First-principles data

crystal, space group, case, method, remark, result, observed
tetragonal Sr2MgTeO6, -, -, HSE06, -, computed E_gap 4.73 eV, -
Nb2NClF6, "Pma2, #28", -, r2SCAN+D4, -, chain binding energy 106 meV/Å, -
AlCu, R-3m, -, PBEsol, without LO-TO splitting, top zone-centre optical mode 307 cm⁻¹, -
HfTiN, "Pmn2_1, #31", -, r2SCAN, -, lowest zone-center optical phonon frequency (negative if imaginary) 68.77 cm⁻¹, -
Pd4Cu3In, "Im-3m, #229", -, r2SCAN, -, magnetic moment per atom 0.00 μ_B/atom, -
rhombohedral arsenic tritelluride, -, -, HSE06, -, computed E_gap 0.55 eV, As2Te3 (C2/m): band gap = 1.0 eV (298 K)
SnGe2, "P3m1, #156", "V_Sn× (site 2 of 2), 24 atoms per supercell", PBE, -, average outward relaxation of the first-neighbor shell around the defect -0.313 Å; largest displacement magnitude among host-lattice atoms 0.479 Å, -
V2F7, C2/c, -, r2SCAN+U, -, maximum local magnetic moment 1.52 Bohr magnetons; spontaneous magnetization 0.00 T; energy of the lowest non-ferromagnetic order relative to the ferromagnetic state -1 meV per magnetic atom, -
LaNi3B, "Imma, #74", -, r2SCAN, -, ρ 7.55 g/cm^3; decomposition energy ΔEd (compound minus competing phases) -39 meV per atom; atomization energy per atom 5.25 eV atom⁻¹; DOS at EF 0.52 per eV per atom, -
Cr2S2Se, -, "two-dimensional (2D) nanosheet, two monolayers stacked with a 180° twist, sulfur above chromium", PBE+D3(BJ), doubtful: the reference from which the result counts may be unsound, interlayer binding energy of the bilayer 0.627 J m⁻², -
FeAlSb2O8, "P2/m, #10", -, HSE06, -, E_f -1.84 eV atom⁻¹, -
PdNiSi, "P3m1, #156", "+1.5% strain along [1-100], no Poisson relaxation", optB88-vdW, doubtful: it relaxed to a cell whose proportions differ from the given one's by over 8%, DOS near EF (about ±0.2 eV) 0.428 states/eV per atom; strain energy per atom 2.304 meV per atom; uniaxial stress (tension positive) 3.457 GPa, -
CaNiF6, "P-31c, #163", -, r2SCAN, -, E_f -2.68 eV atom⁻¹, -
wurtzite silicon carbide, -, pressurized to 3 GPa, PBE, without LO-TO splitting, top zone-centre optical mode 829 cm⁻¹, "SiC (3-layer polytype, F-43m) at ambient pressure: highest zone-centre phonon = 795 cm⁻¹ (Raman)"
Li4CdO3, "I-4m2, #119", -, r2SCAN+rVV10, -, computed E_gap 2.49 eV, -
Cu2NiSn(0 0 1), "Cmcm, #63", 6.5 Å thick layer, r2SCAN, doubtful: it includes the strain energy of another functional's geometry, γ_surf 1.23 J m⁻², -
KAgSe, "P6_3/mmc, #194", -, r2SCAN, -, E_f -0.82 eV atom⁻¹, -
Ti2ZrN3, "I4/mmm, #139", "Sn_Ti, 1 out of 10", r2SCAN, -, DOS near EF (about ±0.4 eV) 0.374 states/eV per atom, -
PbThI6, "R3, #146", -, rev-vdW-DF2, -, ρ 5.52 g/cm^3, -
rock salt lanthanum monoselenide, -, -, LDA, -, V/N 26.7 Å3/atom, volume = 27.65 Å³/atom (diffraction)
CaCu3Ru4O12, Im-3, -, PBE, -, E_f -1.06 eV atom⁻¹, -
Ta4RuC3, "P-6m2, #187", -, r2SCAN, -, magnetic moment per atom 0.00 μ_B/atom, -
half-Heusler TaIrSn, -, -, r2SCAN, -, V/N 19.8 Å3/atom, -
TlYS2, "P6_3/mmc, #194", -, r2SCAN+rVV10, -, ρ 5.77 g/cm^3; decomposition energy ΔEd (compound minus competing phases) -37 meV per atom; atomization energy per atom 4.95 eV atom⁻¹, -
BN (boron nitride), "F-43m, #216", pressurized to 16 GPa, WC, -, computed lowest direct bandgap 9.027 eV, "BN (hexagonal (layered), P63/mmc): smallest direct gap = 6.42 eV (film, 300 K, photocurrent excitation spectroscopy)"
BaCd2Pb2, I4/mmm, -, r2SCAN+rVV10, -, V/N 30.8 Å3/atom, -
B2 cobalt aluminide, -, +1.5% [110] uniaxial strain, PBE, -, lowest zone-center optical phonon frequency (negative if imaginary) 314.5 cm⁻¹, -
LaGa2, "P6/mmm, #191", -, PBEsol, -, V/N 23.1 Å3/atom, volume = 23.79 Å³/atom (diffraction)
Cs3Ni2P2, "C2/m, #12", -, r2SCAN+rVV10, -, E_f -0.45 eV atom⁻¹, -
perite PbBiO2Cl, -, -, r2SCAN, -, E_f -1.43 eV atom⁻¹, -
AlBNAs, "R3m, #160", -, PBEsol, -, E_f -0.60 eV atom⁻¹, -
B3 magnesium telluride, -, -, HSE06@PBE, -, computed E_gap 3.24 eV, band gap = 3.5 eV (quoted in the Experimental column of Table 1)